First-principles data

Formula, Space group, Theory, Remark, Result, measured
K2TcCl6, Fm-3m, r2SCAN+rVV10, -, largest atomic moment 2.06 μB; magnetisation 0.00 T; lead of parallel spins over the best other order -13 meV per magnetic atom, -
Rb4Fe4O7F2, P321, DFT (r2SCAN), -, largest atomic moment 3.51 μB; magnetisation 0.00 T; lead of parallel spins over the best other order -445 meV per magnetic atom, -
CsNi2S2, I4/mmm, DFT (PBE), -, largest atomic moment 0.49 μB; magnetisation 0.15 T; size of the spin polarisation at Fermi level 1 %; lead of parallel spins over the best other order 0.0 meV per magnetic atom, -
(H3O)CoBr3, P21, DFT (r2SCAN), -, largest atomic moment 2.47 μB; magnetisation 0.00 T; lead of parallel spins over the best other order -17 meV per magnetic atom, -
YTaCo4Sn2, I41/amd, DFT (r2SCAN), -, largest atomic moment 1.22 μB; magnetisation 0.38 T; size of the spin polarisation at Fermi level 100 %; lead of parallel spins over the best other order 106 meV per magnetic atom, -
Li2MnCl4, Imma, r2SCAN+U, -, largest atomic moment 4.49 μB; magnetisation 0.40 T; lead of parallel spins over the best other order 0.0 meV per magnetic atom, -
Li3Mo6S8, R3, DFT (r2SCAN), the magnetic order is undecided, largest atomic moment 0.09 μB; magnetisation 0.04 T; size of the spin polarisation at Fermi level 63 %; lead of parallel spins over the best other order 3 meV per magnetic atom, -
MnFeF4, P-4m2, r2SCAN+U, -, largest atomic moment 4.30 μB; magnetisation 0.00 T; lead of parallel spins over the best other order -10 meV per magnetic atom, -
Na5Mg3Mn2Se10, C2/m, DFT (r2SCAN), -, largest atomic moment 3.37 μB; magnetisation 0.15 T; size of the spin polarisation at Fermi level 9 %; lead of parallel spins over the best other order 8 meV per magnetic atom, -
Co2OF3, P21, r2SCAN+U, -, largest atomic moment 2.81 μB; magnetisation 0.00 T; lead of parallel spins over the best other order -118 meV per magnetic atom, -
Co2GaAl4, C2/m, DFT (r2SCAN), -, largest atomic moment 0.47 μB; magnetisation 0.09 T; size of the spin polarisation at Fermi level 10 %; lead of parallel spins over the best other order 13 meV per magnetic atom, -
KFeCl4, P-1, r2SCAN+U+rVV10, -, largest atomic moment 3.90 μB, -
CoFeF6, P21/c, PBE+U, -, largest atomic moment 3.99 μB; magnetisation 0.00 T; lead of parallel spins over the best other order -182 meV per magnetic atom, -
Heusler compound Ru2CrSi, -, DFT (r2SCAN), -, largest atomic moment 2.24 μB; magnetisation 0.00 T; lead of parallel spins over the best other order -71 meV per magnetic atom, -
GdRh5In4, P4/m, DFT (r2SCAN), -, largest atomic moment 7.03 μB; magnetisation 0.48 T; size of the spin polarisation at Fermi level 5 %; lead of parallel spins over the best other order 1 meV per magnetic atom, -
Li3MoF5, Cm, r2SCAN+U, -, largest atomic moment 2.22 μB; magnetisation 0.00 T; lead of parallel spins over the best other order -20 meV per magnetic atom, -
CsMn2PO, Cmcm, r2SCAN+rVV10, -, largest atomic moment 3.64 μB; magnetisation 0.00 T; lead of parallel spins over the best other order -456 meV per magnetic atom, -
AgF2, Cmce, DFT (r2SCAN), -, largest atomic moment 0.46 μB, "AgF2 (Pbca): ordered moment = 0.7 μB (powder, for Ag, neutron diffraction)"
CsSrOsO4, P4/nmm, DFT (r2SCAN), -, largest atomic moment 1.05 μB; magnetisation 0.00 T; lead of parallel spins over the best other order -164 meV per magnetic atom, -
CeNi2Sb2, P4/nmm, DFT (PBE), -, largest atomic moment 0.77 μB; magnetisation 0.00 T; size of the spin polarisation at Fermi level 0.0 %; lead of parallel spins over the best other order -6 meV per magnetic atom, -
EuBiO2Br2, P4mm, r2SCAN+rVV10, the magnetic order is undecided, largest atomic moment 6.04 μB; magnetisation 0.57 T; size of the spin polarisation at Fermi level 97 %; lead of parallel spins over the best other order 1 meV per magnetic atom, -
NbVO4, I41md, DFT (r2SCAN), -, largest atomic moment 1.47 μB; magnetisation 0.35 T; lead of parallel spins over the best other order 9 meV per magnetic atom, -
Li3Fe5Mo2O10, P-1, r2SCAN+U, -, largest atomic moment 3.97 μB; magnetisation 0.00 T; lead of parallel spins over the best other order -40 meV per magnetic atom, -
Cs2CuCoS2Cl, I-4m2, DFT (r2SCAN), -, largest atomic moment 2.19 μB; magnetisation 0.00 T; lead of parallel spins over the best other order -102 meV per magnetic atom, -